Computed values

NaO₃Pa (Pnma, orthorhombic) by DFT (r2SCAN) => mean atomic volume 14.5 Å³ per atom
LiPd₂Y (Fm-3m, cubic) by DFT (PBE) => mean atomic volume 18.5 Å³ per atom
Au₃RbSe₂ (P-3m1, trigonal) by DFT (r2SCAN) => mean atomic volume 29.7 Å³ per atom; vs observed: volume = 28.17 Å³/atom (diffraction)
AgAuNa₂S₂ (C2/c, monoclinic) by DFT (PBEsol) => mean atomic volume 22.5 Å³ per atom
antiperovskite CMgNi₃, at 12 GPa by DFT (PBEsol) => mean atomic volume 10.2 Å³ per atom
Co₂Y (P6₃/mmc, hexagonal) by DFT (r2SCAN) => mean atomic volume 15.7 Å³ per atom; vs observed: Co2Y (Fd-3m): volume = 15.65 Å³/atom (diffraction)
Cs2PbSnTe4 (I-42m) by r2SCAN+rVV10 => mean atomic volume 40.8 Å³ per atom
barium nickel tungstate (R-3m, rhombohedral) by DFT (r2SCAN) => mean atomic volume 13.7 Å³ per atom; vs observed: Ba2NiWO6 (Fm-3m): volume = 13.11 Å³/atom (diffraction)
Ba₃I₈Tl₂ (Pnma, orthorhombic) by r2SCAN+rVV10 => mean atomic volume 42.7 Å³ per atom
ω-titanium by LAK => mean atomic volume 17.9 Å³ per atom; vs observed: Ti (P63/mmc): volume = 17.64 Å³/atom (diffraction)
cubic strontium difluoride by DFT (LDA) => mean atomic volume 15.2 Å³ per atom; vs observed: volume = 16.26 Å³/atom (diffraction)
KNi₂O₄ (R-3m, rhombohedral) by r2SCAN+U => mean atomic volume 12.5 Å³ per atom
NaPbSb (P6₃mc, hexagonal) by DFT (r2SCAN) => mean atomic volume 32.5 Å³ per atom
CLiLu (Pnma, orthorhombic) by r2SCAN+D4 => mean atomic volume 14.4 Å³ per atom
rock-salt ScBi (Fm-3m) by revTPSS => mean atomic volume 26.6 Å³ per atom
K₂P₂Pt (Cmcm, orthorhombic) by DFT (PBE) => mean atomic volume 28.0 Å³ per atom
AuLaSn (P-6m2, hexagonal) by DFT (r2SCAN) => mean atomic volume 26.4 Å³ per atom
Al₃Pt₂ (P-3m1, trigonal), uniaxial strain ε = +0.5% along [0001] by DFT (r2SCAN) => mean atomic volume 16.0 Å³ per atom
Hf₂LaO₆Rb (Amm2, orthorhombic) by HSEsol => mean atomic volume 13.7 Å³ per atom
6H-carborundum, uniaxial strain ε = +1.5% along [0001] by DFT (r2SCAN) => mean atomic volume 10.4 Å³ per atom; vs observed: unstrained SiC (6-layer polytype, P63mc): volume = 10.36 Å³/atom (diffraction)
cubic barium tin oxide by DFT (PBE) => mean atomic volume 14.6 Å³ per atom; vs observed: volume = 13.87 Å³/atom (diffraction)
S₄SiTl₄ (F-43m, cubic) by DFT (PBE) => mean atomic volume 36.5 Å³ per atom
CsPdSe₂ (C2/m, monoclinic) by r2SCAN+rVV10 => mean atomic volume 30.7 Å³ per atom
TlTaBr5Cl3 (P-1) by r2SCAN+rVV10 => mean atomic volume 29.2 Å³ per atom
Cs₂OPt (P-3m1, trigonal) by hybrid DFT (HSE06) => mean atomic volume 27.6 Å³ per atom
CoI₁₂Sc₇ (R-3, rhombohedral) by DFT (r2SCAN) => mean atomic volume 33.8 Å³ per atom
rhombohedral elemental antimony by RPBE => mean atomic volume 33.5 Å³ per atom; vs observed: volume = 30.20 Å³/atom (diffraction)
Hg3(SCN)Cl2 (I4/mmm) by DFT (r2SCAN) => mean atomic volume 24.5 Å³ per atom
FeMn₅Si₂ (P-4m2, tetragonal) by DFT (r2SCAN) => mean atomic volume 11.9 Å³ per atom
Na₅O₂₄Sr₄Ta₇ (R3, rhombohedral) by DFT (r2SCAN) => mean atomic volume 12.7 Å³ per atom
rock-salt ScSe (Fm-3m) by DFT (LDA) => mean atomic volume 19.1 Å³ per atom; vs observed: volume = 20.09 Å³/atom (diffraction)
LaPdY₂ (Pnma, orthorhombic) by DFT (PBE) => mean atomic volume 29.5 Å³ per atom